Calculations on Ba3FeTiN4 [Cmce] with DFT-r2SCAN yield a maximum local magnetic moment of 2.48 μ_B, a magnetization of 0.00 T and an E(lowest non-FM order) − E(FM) of -411 meV per magnetic atom.
With r²SCAN+rVV10, we obtain for tetragonal CoSe a maximum local magnetic moment of 1.62 μ_B, a magnetization of 0.00 T, a spin polarization ratio at the Fermi energy (absolute value) of 0.00 % and an E(lowest non-FM order) − E(FM) of -55 meV per magnetic atom.
Calculations on Ti5Bi4 [I4/m] with r²SCAN+rVV10 yield a maximum local magnetic moment of 1.10 μ_B, a magnetization of 0.30 T, a spin polarization ratio at the Fermi energy (absolute value) of 6 % and an E(lowest non-FM order) − E(FM) of 6 meV per magnetic atom.
Calculations on orthorhombic CrInO₄ [Cmcm] with r²SCAN+U (remark: the magnetic order is undecided) yield a maximum local magnetic moment of 0.78 μ_B, a magnetization of 0.00 T and an E(lowest non-FM order) − E(FM) of -1 meV per magnetic atom.
Calculations on cubic Co₄Si₃ [Im3̄m] with DFT-r2SCAN (remark: the magnetic order is undecided) yield a maximum local magnetic moment of 0.36 μ_B, a magnetization of 0.00 T, a spin polarization ratio at the Fermi energy (absolute value) of 0.00 % and an E(lowest non-FM order) − E(FM) of -1 meV per magnetic atom.
With DFT-r2SCAN, we obtain for monoclinic Ta₂NiZn₂O₈ [C2/c] (remark: the magnetic order is undecided) a maximum local magnetic moment of 1.66 μ_B, a magnetization of 0.16 T and an E(lowest non-FM order) − E(FM) of 0.0 meV per magnetic atom.
Calculations on cubic Sn₂Sc₆O [Fm3̄m] with DFT-r2SCAN yield a maximum local magnetic moment of 0.34 μ_B, a magnetization of 0.29 T, a spin polarization ratio at the Fermi energy (absolute value) of 23 % and an E(lowest non-FM order) − E(FM) of 11 meV per magnetic atom.
Calculations on monoclinic Ir₂O₅ [C2/c] with DFT-r2SCAN yield a maximum local magnetic moment of 0.27 μ_B, a magnetization of 0.00 T, a spin polarization ratio at the Fermi energy (absolute value) of 0.00 % and an E(lowest non-FM order) − E(FM) of -14 meV per magnetic atom.
Calculations on Heusler GaFeCo₂ with DFT-r2SCAN yield a maximum local magnetic moment of 2.95 μ_B, a magnetization of 1.32 T and a spin polarization ratio at the Fermi energy (absolute value) of 6 %. As measured, GaFeCo2 (Fm-3m) has a saturation moment per atom of 1.26 μB.
Calculations on SrGd11Cu3ThO24 [P1] with DFT-HSE06 (remark: the magnetic order is undecided) yield a maximum local magnetic moment of 6.87 μ_B, a magnetization of 0.15 T and an E(lowest non-FM order) − E(FM) of -2 meV per magnetic atom.
Calculations on tetragonal Sn₂Fe₅B [I4/mcm] with DFT-r2SCAN yield a maximum local magnetic moment of 2.59 μ_B, a magnetization of 1.32 T, a spin polarization ratio at the Fermi energy (absolute value) of 46 % and an E(lowest non-FM order) − E(FM) of 15 meV per magnetic atom.
With r²SCAN+U, we obtain for orthorhombic KMnO₅P [Pna2₁] (remark: the magnetic order is undecided) a maximum local magnetic moment of 2.55 μ_B, a magnetization of 0.00 T and an E(lowest non-FM order) − E(FM) of 0.0 meV per magnetic atom.
Calculations on tetragonal Ce₂Sb [I4/mmm] with DFT-r2SCAN yield a maximum local magnetic moment of 1.27 μ_B, a magnetization of 0.40 T, a spin polarization ratio at the Fermi energy (absolute value) of 34 % and an E(lowest non-FM order) − E(FM) of 4 meV per magnetic atom.
Calculations on tetragonal Co₃Fe₄ [I4/mmm] with DFT-r2SCAN yield a maximum local magnetic moment of 3.07 μ_B, a magnetization of 2.48 T, a spin polarization ratio at the Fermi energy (absolute value) of 26 % and an E(lowest non-FM order) − E(FM) of 129 meV per magnetic atom.
With r²SCAN+U, we obtain for monoclinic VRu₂O₆ [P2₁/c] a maximum local magnetic moment of 0.70 μ_B, a magnetization of 0.00 T, a spin polarization ratio at the Fermi energy (absolute value) of 0.00 % and an E(lowest non-FM order) − E(FM) of -115 meV per magnetic atom.
Calculations on rhombohedral Co₁₂Mn₅Y₂ [R3̄m] with DFT-r2SCAN yield a maximum local magnetic moment of 3.53 μ_B, a magnetization of 1.64 T, a spin polarization ratio at the Fermi energy (absolute value) of 31 % and an E(lowest non-FM order) − E(FM) of 34 meV per magnetic atom.
Calculations on hexagonal Fe₃HoB₂ [P6/mmm] with r²SCAN+rVV10 (remark: 4f moments left out) yield a maximum local magnetic moment of 2.23 μ_B, a magnetization of 0.00 T, a spin polarization ratio at the Fermi energy (absolute value) of 0.00 % and an E(lowest non-FM order) − E(FM) of -15 meV per magnetic atom.
With PBE0, we obtain for LiSr23Zr4O32 [Cm] (remark: the magnetic order is undecided) a maximum local magnetic moment of 0.34 μ_B and a magnetization of 0.01 T.
Calculations on tetragonal CrNb₂B₂ [P4/mbm] with DFT-r2SCAN (remark: the magnetic order is undecided) yield a maximum local magnetic moment of 0.36 μ_B, a magnetization of 0.03 T, a spin polarization ratio at the Fermi energy (absolute value) of 35 % and an E(lowest non-FM order) − E(FM) of 2 meV per magnetic atom.
Calculations on orthorhombic Ti₇Ge [Pmmn] with DFT-r2SCAN (remark: the magnetic order is undecided) yield a maximum local magnetic moment of 0.62 μ_B, a magnetization of 0.00 T and a spin polarization ratio at the Fermi energy (absolute value) of 0.00 %.
With DFT-r2SCAN, we obtain for tetragonal Al₂FeGe [P4₂/mnm] a maximum local magnetic moment of 1.08 μ_B, a magnetization of 0.19 T, a spin polarization ratio at the Fermi energy (absolute value) of 78 % and an E(lowest non-FM order) − E(FM) of 35 meV per magnetic atom.
With r²SCAN+U+rVV10, we obtain for triclinic Mn₁₃Ge₂I₂₄ [P1] (remark: the magnetic order is undecided) a maximum local magnetic moment of 4.62 μ_B and a magnetization of 0.04 T.
With DFT-r2SCAN, we obtain for triclinic MoCrBaTe₄ [P1] (remark: the magnetic order is undecided) a maximum local magnetic moment of 3.39 μ_B, a magnetization of 0.15 T, a spin polarization ratio at the Fermi energy (absolute value) of 28 % and an E(lowest non-FM order) − E(FM) of 0.0 meV per magnetic atom.
Calculations on Fe2SBr2 [Cmcm] with r²SCAN+rVV10 yield a maximum local magnetic moment of 3.18 μ_B, a magnetization of 0.00 T and an E(lowest non-FM order) − E(FM) of -179 meV per magnetic atom.
With r²SCAN+U, we obtain for Cu3In2CmO6 [C2/m] (remark: the magnetic order is undecided) a maximum local magnetic moment of 6.41 μ_B, a magnetization of 0.46 T and an E(lowest non-FM order) − E(FM) of 0.0 meV per magnetic atom.
With DFT-r2SCAN, we obtain for triclinic Rb₂GeH₂ [P1̄] (remark: the magnetic order is undecided) a maximum local magnetic moment of 0.01 μ_B, a magnetization of 0.01 T and a spin polarization ratio at the Fermi energy (absolute value) of 27 %.
Calculations on CoCrN2 [P-4m2] with DFT-PBEsol yield a maximum local magnetic moment of 0.80 μ_B, a magnetization of 0.27 T, a spin polarization ratio at the Fermi energy (absolute value) of 19 % and an E(lowest non-FM order) − E(FM) of 9 meV per magnetic atom.
Calculations on YSnVS5 [P21] with r²SCAN+rVV10 yield a maximum local magnetic moment of 1.70 μ_B, a magnetization of 0.00 T and an E(lowest non-FM order) − E(FM) of -7 meV per magnetic atom.
Calculations on rhombohedral Mo₆Al₄O₁₅ [R3̄c] with r²SCAN+U yield a maximum local magnetic moment of 1.69 μ_B, a magnetization of 0.00 T and an E(lowest non-FM order) − E(FM) of -404 meV per magnetic atom.
Calculations on trigonal BeMn₆Nb₆GeSi₂As₂ [P3] with DFT-r2SCAN yield a maximum local magnetic moment of 3.15 μ_B, a magnetization of 0.00 T, a spin polarization ratio at the Fermi energy (absolute value) of 0.00 % and an E(lowest non-FM order) − E(FM) of -29 meV per magnetic atom.
Calculations on tetragonal Al₄FeMn₃ [P4/mmm] with DFT-r2SCAN yield a maximum local magnetic moment of 3.26 μ_B, a magnetization of 0.09 T, a spin polarization ratio at the Fermi energy (absolute value) of 17 % and an E(lowest non-FM order) − E(FM) of -32 meV per magnetic atom.
With r²SCAN+rVV10, we obtain for monoclinic RuCo₂Sb₄ [C2/m] a maximum local magnetic moment of 0.79 μ_B, a magnetization of 0.00 T, a spin polarization ratio at the Fermi energy (absolute value) of 0.00 % and an E(lowest non-FM order) − E(FM) of -17 meV per magnetic atom.